First-principles data

crystal & symmetry & system & expt. & functional & electronic heat capacity coefficient γ [mJ/(mol K²)] \\
\hline
Ru$_{2}$RhCo$_{4}$Ni & P4/mmm, #123 & - & - & PBEsol+DMFT & 46.808 \\
CaNi$_{2}$P$_{4}$(010) slab & Fddd, #70 & film thickness 4.6 Å & - & PBEsol+DMFT & 6.468 \\
CoAg & P-3m1, #164 & - & - & PBEsol+DMFT & 27.74 \\
FeCoC & P2$_{1}$2$_{1}$2, #18 & periodic 2/2 multilayer & - & PBEsol+DMFT & 19.431 \\
TiCo$_{6}$Al$_{6}$ & Immm, #71 & biaxial ε$_{∥}$ = -2%, (001) plane & - & PBEsol+DMFT & 52.88 \\
MgTaCo$_{2}$ & Fm-3m, #225 & - & - & PBEsol+DMFT & 18.168 \\
RuPt & Pmma, #51 & - & - & PBEsol+DMFT & 8.556 \\
MoP (molybdenum phosphide) & Cmcm, #63 & - & MoP (P-6m2): Sommerfeld coefficient = 2.38 mJ/(mol K²) (from the heat capacity, on a single crystal) & PBEsol+DMFT & 3.116 \\
Cr3PtN & Pm-3m & - & - & PBEsol+DMFT & 37.095 \\
TiAl$_{8}$ & I4/mmm, #139 & - & - & PBEsol+DMFT & 13.644 \\
MgRh$_{2}$Al & P4/mmm, #123 & - & - & PBEsol+DMFT & 2.912 \\
TiPt$_{2}$ & Immm, #71 & - & - & PBEsol+DMFT & 5.055 \\
ZrW$_{2}$NbC$_{4}$ & C2/m, #12 & - & - & PBEsol+DMFT & 5.056 \\
SrCo$_{2}$GeP & Fmm2, #42 & Fmm2 ordering & - & PBEsol+DMFT & 21.255 \\
Ni$_{5}$AuPd$_{2}$ & Cmmm, #65 & - & - & PBEsol+DMFT & 227.04 \\
Y$_{2}$RuCo & Fm-3m, #225 & - & - & PBEsol+DMFT & 7.380 \\
Co$_{4}$ZnSi$_{3}$ & R3, #146 & biaxial ε$_{∥}$ = -0.8%, (0001) plane & - & PBEsol+DMFT & 27.840 \\
Cr$_{2}$B$_{3}$ & Cmcm, #63 & - & - & PBEsol+DMFT & 10.515 \\
V3Cu & Cmmm & at 10 GPa & - & PBEsol+DMFT & 10.428 \\
Ti$_{4}$O$_{5}$ & I4/m, #87 & biaxial ε$_{∥}$ = -1%, (100) plane & - & PBEsol+DMFT & 12.735 \\
AlIrNiGa & F-43m, #216 & - & - & PBEsol+DMFT & 5.188 \\
Co$_{2}$Ag$_{2}$Ir$_{3}$ & Cm, #8 & - & - & PBEsol+DMFT & 55.202 \\
HfZrVSe$_{6}$ & R3, #146 & fixed HfZrTaSe$_{6}$ cell & - & PBEsol+DMFT & 54.765 \\
TiV2Ru & F-43m & at 9 GPa & - & PBEsol+DMFT & 14.040 \\